We ran an optimally tuned hybrid with spin-orbit coupling on N3TaZn2 [Cmc2_1, no. 36] and found that its calculated band gap is 3.6 eV. When N3TaZn2 (alloy, P63mc) is measured, the band gap is 2.4 eV (film, UV-Vis absorption).
When C2HN3 [Cmc21] is calculated with DFT-r2SCAN, the Pugh's ratio B/G is 1.02, the v_l is 14.0 km/s, the transverse sound velocity is 9.15 km/s, the average acoustic velocity is 10.0 km/s, the Debye temperature θ_D is 1666 K and the κ_min is 5.6 W/m·K.
We ran r²SCAN+U+rVV10 on MnFe2O4 [P-3m1] and found that its mean atomic volume is 11 Å³ per atom. Measurements on MnFe2O4 (Fd-3m) find a volume of 10.96 Å³/atom (diffraction).
When TiZn [Pmma, no. 51] is calculated with DFT-r2SCAN, the unscreened Drude plasma frequency ħω_p is 3.44 eV, the lowest bare plasma energy over all polarisations is 2.81 eV, the lowest-energy plasmon is 14.57 eV, the total solar absorptance of an opaque surface is 45 %, the daylight transmittance of a 10 nm film is 19 % and the bandwidth of hyperbolic dispersion is 0.00 eV.
When Al2Au2Nd [P4/nmm, no. 129] is calculated with DFT-r2SCAN, the ρ_calc is 9.75 g/cc, the energy above the lowest-energy combination of other phases is -58 meV/atom and the DOS(E_F) is 0.46 per eV per atom.
When Ag5Au5In [P-1, no. 2] is calculated with DFT-r2SCAN, the 4d-projected electron count per Ag site in the occupied bands is 9.9, the mean energy of the filled silver 4d states measured from the Fermi level is -4.70 eV, the 5d-projected electron count per Au site in the occupied bands is 9.8, the mean energy of the filled gold 5d states measured from the Fermi level is -4.27 eV, the 5s-projected electron count per In site in the occupied bands is 1.4 and the mean energy of the filled indium 5s states measured from the Fermi level is -5.83 eV.
When a film of 1:2 ordered perovskite Ba3MgNb2O9(0001) on hexagonal MoSe2(0001) is calculated with r²SCAN+rVV10 with HSE06 band edges, the valence band offset ΔE_v (positive if lower in MoSe2) is 0.15 eV and the conduction band offset ΔE_c (positive if lower in MoSe2) is 3.01 eV.
We ran DFT-r2SCAN on Bi4Cu3V2O14 [P-1] and found that its nearest-neighbour V–O distance is 1.69 Å, its nearest-neighbour Cu–O distance is 1.91 Å and its nearest-neighbour Bi–O distance is 2.24 Å.
We ran r²SCAN+rVV10 on melt-quenched amorphous silicon-carbon-oxygen (14 at.% Si, 76 at.% C and 10 at.% O, 2.637 g/cc) (remark: a learned potential made the glass) and found that its harmonic heat capacity at 100 K is 0.154 J/(g K), its harmonic heat capacity at 150 K is 0.303 J/(g K), its harmonic heat capacity at 200 K is 0.457 J/(g K), its harmonic heat capacity at 250 K is 0.604 J/(g K), its harmonic heat capacity at 300 K is 0.738 J/(g K) and its harmonic heat capacity at 400 K is 0.962 J/(g K).
We ran r²SCAN+rVV10 on amorphous In59Hf30Sn11 oxide (remark: a learned potential made the glass) and found that its volumetric mass density is 7.620 g/cc, its elastic modulus (E) is 115.730 GPa, its average cation coordination is 5.906, its bond length averaged over all bonds is 2.131 Å and its formation energy E_f is -2.409 eV per atom.
We ran r²SCAN+U on MgMnO2 [R-3m] and found that its linear pressure coefficient of E_g is 25.9 meV/GPa, its calculated dE_g/d ln V is -4.21 eV, its calculated derivative of the smallest direct gap with respect to ln V is -4.21 eV, its logarithmic volume derivative of the magnetic moment is 0.09 and its incompressibility K is 162 GPa.
We ran GW (G0W0@HSE06) on AsB2Sb [R3m, no. 160] ([1-100] axis strained uniaxially by -1.5%) and found that its calculated E_g (direct) is 2.384 eV.
When the (001) surface of double perovskite IrNaNd2O6 (outermost layer 2 O, subsurface NaIr, from the bulk band edges) is calculated with DFT-r2SCAN (remark: 4f levels left out), the surface ionization potential (IP) is 5.0 eV.
We ran DFT-r2SCAN on AgScY [I4mm, no. 107] and found that its spectral position of the reflectivity minimum is 690 nm and its dip reflectance is 48 %.
We ran DFT-r2SCAN on the (110) surface of Au2Hf [I4/mmm, no. 139] and found that its E_vac − E_F is 4.5 eV.
When Ba3Ga2Pt2 [Immm, no. 71] is calculated with DFT-r2SCAN, the nearest-neighbour Pt–Ga distance is 2.54 Å and the nearest-neighbour Ba–Pt distance is 3.23 Å.